Within DFT-r2SCAN, LaScPt (#129) is found to have an asymmetry parameter η of the La EFG tensor of 0.00, a V$_{zz}$ at the Sc nucleus of 2.03 ×10²¹ V/m² and an asymmetry parameter η of the Sc EFG tensor of 0.00.
Zr$_{2}$Pt$_{2}$AlSb (#122) was studied in r2SCAN + SOC (remark: The undoped crystal's own electrons and holes change the coefficient by 10 μV/K or more up to 10¹⁸ per cm³ at 900 K, and the second set's often at heavier doping and lower temperature too. Those values hang on the gap, and on giving electrons and holes the same relaxation time. HSE06 gives these bands a gap of 1.33 eV), where its relaxation-time-normalized electrical conductivity of the undoped crystal parallel to the a axis at 600 K equals 0.00020 ×10¹⁸ per Ω m s, its relaxation-time-normalized electrical conductivity of the undoped crystal parallel to the a axis at 900 K equals 0.014 ×10¹⁸ per Ω m s, its ratio of c-axis electrical conductivity to relaxation time at 600 K without doping equals 0.00016 ×10¹⁸ per Ω m s and its ratio of c-axis electrical conductivity to relaxation time at 900 K without doping equals 0.010 ×10¹⁸ per Ω m s.
As measured, Cu3PS4 (Pmn21) has a volume of 17.52 Å³/atom (diffraction). Within DFT-PBEsol, Cu$_{3}$PS$_{4}$ (#215) is found to have a mean atomic volume of 17 Å³/atom.
Mn(CO3)2 (P21/c) (at 600 K) was studied in r2SCAN+U, where its phonon thermal conductivity (κ$_{ph}$) equals 4.0 W/mK, its lattice thermal conductivity κ$_{l}$ in the absence of isotopic disorder equals 4.0 W/mK, its lattice thermal conductivity of a polycrystal with 100 nm grains equals 3.4 W/mK, its thermal diffusivity due to phonons equals 1.2 mm²/s, its C$_{V}$ per unit volume equals 3.32 MJ/(m³ K) and its heat-capacity-weighted anharmonic linewidth-to-frequency ratio in percent equals 3.2.
Within DFT-r2SCAN, GdTaC$_{2}$ (#166) is found to have an average Bader charge of Gd of 1.61 e, an average Bader charge of Ta of 2.08 e and an average Bader charge of C of -1.85 e.
Ag$_{3}$Zr$_{2}$F$_{14}$ (#12) was studied in DFT-r2SCAN, where its density ρ equals 4.44 g/cm3, its energy relative to competing phases equals 26 meV per atom and its E$_{coh}$ equals 4.41 eV per atom.
KTlAl$_{2}$Cl$_{8}$ (#148) was studied in DFT-HSE06, where its computed band gap equals 6.6 eV.
Within DFT-r2SCAN, HfTa$_{3}$B$_{4}$ (#25) is found to have a formation energy per atom of -0.9 eV per atom.
Within r2SCAN+rVV10, AgBiNiTe$_{3}$ (#62) is found to have an Ag 4d partial density of states at the Fermi level per eV per Ag atom of 0.057, a Bi 6s partial density of states at the Fermi level per eV per Bi atom of 0.005, a Bi 6p partial density of states at the Fermi level per eV per Bi atom of 0.27, a Ni 3d partial density of states at the Fermi level per eV per Ni atom of 0.21, a Te 5s partial density of states at the Fermi level per eV per Te atom of 0.016 and a Te 5p partial density of states at the Fermi level per eV per Te atom of 0.21.
Within DFT-r2SCAN, the 121Sb Mössbauer spectrum of costibite CoSbS is found to have a Sb isomer shift relative to InSb of -0.53 mm/s, an eQV_zz(Sb) of -16.31 mm/s, a V$_{zz}$ at the Sb nucleus of 37.2 ×10²¹ V/m² and an asymmetry parameter η of the Sb EFG tensor of 0.21.
Within DFT-r2SCAN, Tb2ReC2 (Pnma) is found to have a resistivity–mean free path product along the worst axis of 33.9 ×10⁻¹⁶ Ω m².
Within DFT-r2SCAN, CaLa$_{2}$HfP$_{4}$ (#10) is found to have a plasma energy of 1.44 eV, an rms Fermi velocity ⟨v_F²⟩^(1/2) of 4.12 ×10⁵ m/s, a ρλ of 103 ×10⁻¹⁶ Ω m², a lowest plasma frequency ω$_{p}$ of 1.31 eV, a maximum Drude plasma frequency of 1.50 eV and a product of resistivity and electron mean free path along the most favourable axis of 96.1 ×10⁻¹⁶ Ω m².
Within r2SCAN+rVV10, HfHSBr (#160) is found to have a conduction-band density-of-states effective mass of 3.4 m0, a N$_{C}$ (300 K) of 1.6e+20 cm⁻³, an energy of the next conduction band above the lowest one of 0.33 eV, a hole effective mass m$_{p}$* of 0.98 m0, a m$_{h}$* (DOS) of 3.7 m0 and an effective density of states at the valence band edge at room temperature of 1.8e+20 cm⁻³.
melilite-type Ba$_{2}$ZnGe$_{2}$O$_{7}$ was studied in DFT-r2SCAN, where its conduction-band Fröhlich electron–phonon coupling constant equals 2.29, its conduction-band polaron binding energy equals 113 meV, its electron polaron mass equals 0.62 m0, its Fröhlich coupling constant α for holes equals 6.83 and its mean LO phonon frequency ω$_{LO}$ equals 48 meV.
Within mBEEF, GeHf$_{2}$SiSb$_{2}$ (#115) is found to have an electronic density of states near the Fermi level (within about 0.2 eV) of 0.320 states/eV per atom.
Within r2SCAN+rVV10, La$_{4}$SbP$_{2}$ (#63) is found to have a V$_{zz}$ at the Sb nucleus of -9.13 ×10²¹ V/m², an asymmetry parameter η of the Sb EFG tensor of 0.84, an unsigned quadrupole coupling constant (QCC) of Sb of 120 MHz, a maximum antimony nuclear quadrupole resonance (NQR) frequency of 32.5 MHz, a V$_{zz}$ at the P nucleus of -0.62 ×10²¹ V/m² and an asymmetry parameter η of the P EFG tensor of 0.56.